First-principles data

SrIrCuGa (R3m); DFT-r2SCAN; optical dielectric constant (real part, 633 nm): -5.6; imaginary part of the dielectric constant at a wavelength of 633 nm: 11
Y3Rh2Ga4 (C2/m); DFT-r2SCAN; spectral width of the hyperbolic regime: 0.00 eV; mean ε2 over 800–2500 nm (interband only, no Drude term): 39
Pb2MgReO6 (Fm-3m); DFT-r2SCAN; bulk modulus B_0: 146 GPa
ZnIrTaO6 (P42nm), evaluated at temperature T = 600 K; DFT-r2SCAN; lattice thermal conductivity κ_L of an individual 100 nm crystallite along the a axis: 2.5 W/mK; single-grain lattice thermal conductivity κ_l (b axis, 100 nm grain): 2.5 W/mK; c-axis lattice thermal conductivity of a single 100 nm grain: 2.2 W/mK
VMnIrZn (F-43m); DFT-r2SCAN; spectral position of the reflectivity minimum: 620 nm; reflectance at the dip: 46 %
Ge2PtSe2Te2 (C2/m), 2D sheet, N = 2 layers; rVV10; energy of cleavage: 0.46 J m-2
Fe3RuAl8 (P42/mnm); DFT-PBEsol; magnetic moment per atom: 0.00 μB per atom
CaIr2GeSi (I4mm); DFT-r2SCAN; Ir–Si nearest-neighbor distance: 2.37 Å; Ir–Ge nearest-neighbor distance: 2.47 Å; Ca–Ge nearest-neighbor distance: 3.16 Å
monoclinic hafnium(IV) oxide (P21/c), complex formed by tin on the hafnium site and nitrogen in an interstitial position; DFT-HSE06 (remark: N_i(-3) can rearrange into a lower defect; the host may rearrange around N_i(-3); N_i can rearrange into a lower defect); pair binding energy (> 0 is attractive) for E_F at the CBM: -2.13 eV
MnSn2F6 (C2/c); r²SCAN+U+rVV10; Bader volume averaged over Mn sites: 11.1 Å^3; Bader volume averaged over Sn sites: 23.0 Å^3; Bader volume averaged over F sites: 15.2 Å^3
NiC (Cmcm); MS-B86bl; volume: 8.2 A^3/atom
beta-AuSe (C2/m); DFT-r2SCAN; principal EFG component V_zz at the Se site: 37.7 ×10²¹ V/m²; η_Q(Se): 0.25
RbCaAs (P4/nmm), electron carriers; r²SCAN + spin-orbit coupling; Seebeck coefficient α for a doping density of 1e+18/cm³ at 900 K: -475 uV/K; Seebeck coefficient α for a doping density of 1e+19/cm³ at 900 K: -282 uV/K; Seebeck coefficient α for a doping density of 1e+20/cm³ at 900 K: -127 uV/K
Fe5Ga3O12 (Cm); r²SCAN+U; volume: 10.9 A^3/atom
baddeleyite (zirconium(IV) oxide); SCAN; volume: 11.8 A^3/atom [observed: volume = 11.73 Å³/atom (298 K, diffraction)]
TlSbSiO5 (R-3); r²SCAN+rVV10; shear modulus: 28 GPa; modulus of elasticity: 69 GPa
Y2PdSi3 (Fmmm); DFT-r2SCAN; Bader volume averaged over Y sites: 15.5 Å^3; Bader volume averaged over Pd sites: 23.8 Å^3; Bader volume averaged over Si sites: 20.6 Å^3
rubidium monosilicide (P-43n); DFT-r2SCAN; Si–Si nearest-neighbor distance: 2.41 Å; Rb–Si nearest-neighbor distance: 3.46 Å
HfTiSe4 (P2/m); r²SCAN+rVV10; energy per unit area required to peel a layer from the bulk: 19.7 meV Å⁻²; exfoliation energy without dispersion correction: 4.5 meV Å⁻²
ZrIr3Ga2 (P4/mmm), P = 5 GPa; DFT-PBEsol; isotropic Poisson ratio (VRH): 0.333; longitudinal wave velocity of the polycrystalline aggregate: 5.046 km/s; transverse sound velocity v_t of the polycrystalline aggregate: 2.524 km/s; Debye temperature from elastic constants: 345.2 K
amorphous Zn65In25Ga10 oxide; r²SCAN+rVV10 (remark: a learned potential made the glass; this method failed its lab check; its conductivities tend to be low); Allen–Feldman κ at 600 K: 0.858 W/mK
SrNiZn2 (Cmcm); DFT-r2SCAN (remark: metallic, and in good metals electrons carry most of the heat); bulk/shear modulus ratio: 2.11; compressional wave velocity: 3.84 km/s; v_t: 2.07 km/s; v_m: 2.31 km/s; Debye temperature θ_D: 254 K; κ_min: 0.60 W/mK
chalcopyrite CdSnSb2(211) surface; r²SCAN+rVV10; surface formation energy: 0.57 J m-2
AuSc4N3 (P63/mmc); DFT-r2SCAN; Bader volume averaged over Au sites: 27.4 Å^3; Bader volume averaged over Sc sites: 9.5 Å^3; Bader volume averaged over N sites: 14.4 Å^3